DFT results

- Co2FePd5 [I4/mmm]: hybrid DFT (HSE06) volume 14.4 Å³ per atom
- ScZrP2 [R-3m], -1.2% uniaxial strain along [0001]: DFT (PBEsol) volume 17.9 Å³ per atom
- KHF2 (potassium bifluoride) [R-3m]: WC volume 16.9 Å³ per atom [experimental value: KHF2 (I4/mcm): volume 13.68 Å³/atom (diffraction)]
- C7H7NO2Te4 [P21/c]: HSE06+D3 volume 14.9 Å³ per atom
- Sc3Pd2Cu [P4/mmm]: DFT (r2SCAN) volume 17.6 Å³ per atom
- Zr2VSi [I4/mmm]: DFT (r2SCAN) volume 20.2 Å³ per atom
- CuAu-ordered copper indium sulfide [P-4m2], +2% biaxial strain in the (100) plane: DFT (PBEsol) volume 21.2 Å³ per atom [experimental value: unstrained CuInS2 (I-42d): volume 21.20 Å³/atom (diffraction)]
- ErPt4In [F-43m]: DFT (r2SCAN) volume 18.0 Å³ per atom